Measured properties

Experiment gives LiMnO2 (Pmmn, Z = 2, diffraction) a volume of the unit cell of 73.37 Å³.

Experiments find that Cu3Mg2Si (MgZn2 type (C14), P63/mmc, 12 atoms per cell, low-temperature phase) has a volume of the unit cell of 171.8 Å³.

Experiments find that Mn2NiO4 (Fd-3m, Z = 8, diffraction) has a volume of the unit cell of 603.4 Å³.

Experiment gives MoSi2 (MoSi2 type (C11b), I4/mmm, Z = 2) a volume of the unit cell of 81.2 Å³.

Experiment gives CoPt3 (L1_2, Pm-3m, Z = 1, 973 K) a volume of the unit cell of 56.23 Å³.

Experiments find that Cs2AgNdCl6 (elpasolite (cubic K2NaAlF6 type), Fm-3m, Z = 4, powder X-ray diffraction) has a volume of the unit cell of 1278 Å³.

Experiment gives KrF2 (I4/mmm, Z = 2, single crystal, 148 K, single-crystal X-ray diffraction) a volume of the unit cell of 113.3 Å³.

Experiments find that Co2SiO4 (Pnma, Z = 4, diffraction) has a volume of the unit cell of 295.3 Å³.

Experiments find that GdOF (R-3m, hexagonal axes, 18 atoms per cell, powder X-ray diffraction) has a volume of the unit cell of 249.7 Å³.

Experiments find that Gd2O3 (Ia-3, 80 atoms per cell) has a volume of the unit cell of 1264 Å³.

Experiments find that TmNiO3 (P21/c, 20 atoms per cell, diffraction) has a volume of the unit cell of 208.9 Å³.

Experiments find that Zn2In2S5 (IIa, P63mc, Z = 2, 300 K) has a volume of the unit cell of 396 Å³.